crystal, space group, functional, remark, result, observed
Co7Si16As, Fm-3m, r²SCAN, -, magnetic moment 0.00 μB/atom, -
ScMgAg4 intermetallic, #65, r²SCAN, -, permittivity at 633 nm (ε1) -2.3; permittivity at 633 nm (ε2) 14, -
TiWCu intermetallic, #107, r²SCAN, -, "density of states within about 0.2 eV of the Fermi level 0.875 states/eV per atom; mean Fermi velocity 3.146 10⁵ m/s; Drude plasma energy (mean over directions) 4.343 eV; Drude plasma energy (in the basal plane) 4.534 eV; Drude plasma energy (along c) 3.936 eV; resistivity times mean free path, ρλ (mean over directions) 10.14 10⁻¹⁶ Ω m²", -
yttrium copper titanium oxide (YCu3Ti4O12), #204, r²SCAN+U, -, site moments (Cu) 0.49 μB; site moments (O) 0.05 μB, -
lithium copper telluride (LiCuTe), #216, r²SCAN+rVV10, -, binding energy of a hydrogen-like donor 19.2 meV; orbital radius of a hydrogen-like donor 24.9 Å; static permittivity that screens a point charge 14.3, -
Ti2CN, #166, r²SCAN, -, shear modulus 209 GPa; Young's modulus 502 GPa, "Ti2CN (alloy, Fm-3m): Young's modulus = 430 GPa (sound velocity)"
K2LaNb5O15, P4/mbm, HSE, -, calculated least direct gap 3.70 eV; calculated band gap with spin-orbit coupling 3.34 eV, -
"amorphous Ge–Ta–O (15.4 at.% Ge, 15.4 at.% Ta and 69.2 at.% O)", -, r²SCAN+rVV10, a learned potential made the glass, mean Born charge (Ge) 3.74 e; mean Born charge (O) -2.13 e; mean Born charge (Ta) 5.81 e, -